First-principles data

Compound & Space group & Case & measured & Theory & Result \\
\hline
trigonal B2NP & P3m1 & +0.75% (0001) biaxial strain & - & PBEsol & unit cell dimension a 2.898 angstrom; c lattice constant 4.846 angstrom; density ρ 3.138 g/cm^3; average nearest-neighbor distance 1.695 angstrom; d_min(P–first shell) 1.852 angstrom; longest P bond length in the first coordination shell 1.972 angstrom \\
monoclinic silicon(IV) oxide & Cc & at a pressure of 9 GPa & SiO2 (Cc): a = 18.49, b = 4.991 Å (single crystal, single-crystal X-ray diffraction, on the paper's own axes); SiO2 (low tridymite (monoclinic), Cc) at ambient pressure: density = 2.26 g/cm³ & r²SCAN & unit cell dimension a 4.764 angstrom; lattice constant b 7.776 angstrom; c lattice constant 7.731 angstrom; density ρ 2.804 g/cm^3; average nearest-neighbor distance 1.595 angstrom; d_min(O–first shell) 1.585 angstrom \\
rhombohedral ScAlN2 & R3m & ε_[1-100] = +0.8%, uniaxial & - & PBEsol & unit cell dimension a 3.266 angstrom; c lattice constant 16.16 angstrom; density ρ 3.355 g/cm^3; average nearest-neighbor distance 1.948 angstrom; d_min(Al–first shell) 1.896 angstrom; longest Al bond length in the first coordination shell 1.977 angstrom \\
L10 PtFe & P4/mmm & - & a = 2.719, c = 3.722 Å (CuAu type (L1_0), primitive tetragonal cell, c/a = 1.369); PtFe (tetraferroplatinum, P4/mmm): density = 15.07 g/cm³ & PBE & unit cell dimension a 3.216 angstrom; c lattice constant 2.742 angstrom; density ρ 14.69 g/cm^3; average nearest-neighbor distance 2.655 angstrom \\